| Compound | Symmetry | Case | Theory | Remark | Surface semilocal electron affinity [eV] | Surface semilocal ionisation energy [eV] | experiment |
|---|---|---|---|---|---|---|---|
| Y2Ti2O5S2 | I4/mmm | (001) surface | r²SCAN | - | 5.39 | 6.54 | - |
| zinc telluride | F-43m, cubic | (110) face | r2SCAN+rVV10 | - | 3.56 | 5.37 | surface ionisation energy 5.75 eV ((110) face); ZnTe (zincblende, F-43m): surface electron affinity 3.53 eV (300 K) |
| As4Te3Se3 | Cm | (100) surface | r2SCAN+rVV10 | from the mean of two unlike faces | 4.42 | 4.77 | - |
| wurtzite-derived Zn3WN4 | - | (010) face | r2SCAN+rVV10 | - | 2.79 | 5.76 | - |
| Gd3NbO7 | Cmcm | (011) surface | r2SCAN+rVV10 | the crystal distorts in a learned potential | 3.06 | 6.26 | - |
| Al5As3S3 | Pmm2 | (010) surface | r2SCAN+rVV10 | from the mean of two faces 1.0 eV apart | 4.04 | 5.91 | - |
| β-Si3N4 | P63/m | (11-20) surface | r²SCAN | - | 1.06 | 6.05 | Si3N4 (amorphous): surface electron affinity 2 eV |
| chalcopyrite copper aluminium disulphide | I-42d, tetragonal | (101) face | r2SCAN+rVV10 | - | 3.36 | 5.59 | - |